Formula & Symmetry & Case & Theory & Remark & Mean atomic volume [Å3/atom] & expt. \\
\hline
intermetallic Ca$_5$ScMg$_6$ & Immm & - & r2SCAN & - & 29.8 & - \\
La$_2$O$_7$Te$_2$ & Fd$\bar{3}$m & - & r2SCAN+rVV10 & - & 15.1 & - \\
CGe$_3$Si$_2$Sn$_2$ & Amm2 & P = 8 GPa & r2SCAN & - & 19.7 & - \\
MnCo$_2$B$_4$ (manganese cobalt boride) & Immm & - & HSE06 & doubtful & 7.7 & - \\
RbCuThTe$_3$ (rubidium copper thorium telluride) & Cmcm & - & r2SCAN+rVV10 & - & 34.0 & - \\
intermetallic CsRb$_2$Au$_3$Bi$_2$ & R$\bar{3}$m & - & PBEsol & - & 33.6 & - \\
Mn$_2$Ge (manganese germanide) & P6$_3$/mmc & uniaxial strain ∥ [0001]: -1% & PET-OMat-S (machine-learned potential) & - & 12.8 & - \\
intermetallic PuPdIn & P6$_3$/mmc & - & r2SCAN & - & 21.1 & - \\
intermetallic Hf$_2$ZrGa$_3$Al$_6$ & Fmmm & P = 6 GPa & HISS+SOC & - & 16.3 & - \\
ordered In$_{0.75}$Al$_{0.25}$P$_{0.75}$As$_{0.25}$ & Cm & (010) in-plane biaxial strain of -1.2% & PBEsol & - & 24.3 & - \\
B$_4$CaO$_7$ & P2$_1$/c & - & BEEF-vdW & - & 10.3 & - \\
3R-MoS$_2$ & - & uniaxial strain ∥ [0001]: +1% & rev-vdW-DF2 & - & 17.9 & unstrained MoS2 (R3m): volume = 17.68 Å³/atom (diffraction) \\